Task: estimate the DFT (r2SCAN) result for the Ti-In-Bi compound Ti6InBi (Pm-3).
Answer: density of states within about 0.2 eV of the Fermi level 1.590 states/eV per atom, shear modulus (Hill average) 28.12 GPa, Young's modulus (Hill average) 78.02 GPa, elastic constant C11 208.2 GPa, elastic constant C12 69.14 GPa and elastic constant C44 13.71 GPa

Task: estimate the r²SCAN+rVV10 result for the potassium manganese sulfide K3MnS3 (P2_1/c).
Answer: nearest neighbours (Mn–S) 2.25 Å and nearest neighbours (K–S) 3.11 Å

Task: estimate the r²SCAN+rVV10 result for TaAsO4 (C2/m).
Answer: volume 14 Å³ per atom

Task: estimate the DFT (r2SCAN) result for the Mn-Pd compound Mn7Pd9 (I4/mmm).
Answer: rms displacement along one axis at 298 K (Mn) 0.078 Å and rms displacement along one axis at 298 K (Pd) 0.074 Å

Q: What does DFT (PBEsol) give for the francium copper arsenide FrCuAs (C2/m) (remark: without LO-TO splitting)?
A: The top optical phonon is 307 cm⁻¹.

Task: estimate the DFT (r2SCAN) result for the magnesium indium tantalum nitride Mg2InTaN4 (I-42m).
Answer: highest polar longitudinal frequency 786 cm-1

Task: estimate the DFT (HSE06) result for Mn3VO4 (Cmmm) (start: HSE06).
Answer: band gap of the HSE06 run from which G0W0 starts 2.14 eV

Q: What does PET-OMat-S (machine-learned potential) give for the sodium indium oxide NaInO2 (I-42d) (remark: doubtful: it relaxed to a cell whose proportions differ from the given one's by over 8%)?
A: The lowest optical phonon at the zone centre (negative if imaginary) is 137.3 cm⁻¹.

Q: What does r²SCAN+D3(BJ) give for a free-standing 2D crystal of TaWS3Se (Cm) (2-layer slab)?
A: The cleavage energy is 0.5 J/m².

Task: estimate the DFT (r2SCAN) result for the cobalt aluminum boride Co2AlB2 (Cmmm).
Answer: largest spin moment within a sphere 0.54 μB

Task: estimate the v2-sregTM result for ordered Sn0.5Ge1.5Pb3 (I-4m2) ((001) in-plane biaxial strain of +3%).
Answer: density of states within about 0.2 eV of the Fermi level 0.252 states/eV per atom

Q: What does r²SCAN with HSE06 band edges give for a Eu atom occupying an Y lattice site in yttrium molybdenum oxide Y2Mo3O12 (P-42_1m) (under the most favorable growth conditions for the defect)?
A: The formation energy with Fermi level in mid gap is 0.06 eV.

Task: estimate the HSE06+D3 result for alpha-Zn3P2.
Answer: calculated band gap 1.2 eV
Measurements on it find a band gap of 1.51 eV (300 K).

Q: What does hybrid DFT (HSE06) give for a (010)-oriented surface of strontium gallium oxide Sr5Ga6O14 (P2_1/c) (a half layer of Sr2Ga2O4 termination above O, from the bulk band edges)?
A: The surface electron affinity is 1.9 eV.

Task: estimate the r²SCAN with spin–orbit coupling result for conduction electrons in barium palladium fluoride Ba2PdF6 (Cmce) (remark: The electrons are so heavy that they may hop rather than move in bands, which the calculation assumes).
Answer: highest power factor over relaxation time (300 K) 3.7 ×10¹⁰ W/(m K² s), highest power factor over relaxation time (600 K) 2.3 ×10¹⁰ W/(m K² s) and highest power factor over relaxation time (900 K) 1.6 ×10¹⁰ W/(m K² s)

Task: estimate the DFT (r2SCAN) result for BaSr8In2 (C2/m).
Answer: electrons per atom (filled shells, Ba 5p) 6.0, band centre from the Fermi level (filled shells, Ba 5p) -14.75 eV, electrons per atom (filled shells, In 5s) 1.7, band centre from the Fermi level (filled shells, In 5s) -5.02 eV, electrons per atom (filled shells, In 5p) 3.7 and band centre from the Fermi level (filled shells, In 5p) -0.89 eV

Q: What does r²SCAN+rVV10 give for C15H10MnO7 (C2/c)?
A: The net moment is 0.0 μB per atom.

Q: What does DFT (r2SCAN) give for the europium nickel silicide EuNi2Si2 (I4/mmm)?
A: The interband ε2 (0.5 eV) is 80, the interband ε2 (0.75 eV) is 54, the interband ε2 (1 eV) is 30, the interband ε2 (1.25 eV) is 18, the interband ε2 (1.5 eV) is 13 and the interband ε2 (2 eV) is 8.0.

Q: What does DFT (r2SCAN) give for the indium aluminum germanide InAl2Ge2 (P-3m1) (remark: metallic, and in good metals electrons carry most of the heat)?
A: The bulk over shear modulus is 2.48, the longitudinal sound speed is 4.16 km/s, the transverse sound speed is 2.13 km/s, the mean sound speed is 2.38 km/s, the Debye temperature is 256 K and the minimum lattice thermal conductivity is 0.61 W/(m K).

Q: What does DFT (r2SCAN) give for the titanium ruthenium arsenide TiRuAs (Ima2)?
A: The volume is 15 Å³ per atom.

Task: estimate the DFT (r2SCAN) result for LaZn5 (P6/mmm).
Answer: superconducting gap 0.18 meV, gap spread 82 %, London penetration depth 57 nm, coherence length 450 nm, Sommerfeld coefficient with phonon enhancement 7.9 mJ/(K² mol of formula units) and states of both spins at Fermi level 0.36 per eV per atom

Q: What does r²SCAN+rVV10 give for RbTl2CeI8 (P-1)?
A: The sizes of spin moments (with spin-orbit coupling, Ce) is 0.34 μB and the net spin moment (with spin-orbit coupling) is 0.25 μB per formula unit.

Q: What does DFT (r2SCAN) give for a pair made of Pt at a substitutional site and Sb at a substitutional site in diamond cubic Si?
A: The binding energy (positive if they attract) (Pt_Si(0) + Sb_Si(+1) → Pt_Si–Sb_Si(+1)) is 0.17 eV and the binding energy (positive if they attract) (Pt_Si(-1) + Sb_Si(+1) → Pt_Si–Sb_Si(0)) is 0.39 eV.

Task: estimate the r²SCAN+rVV10 result for RaHCl (P4/nmm).
Answer: distance to the next valence band 0.03 eV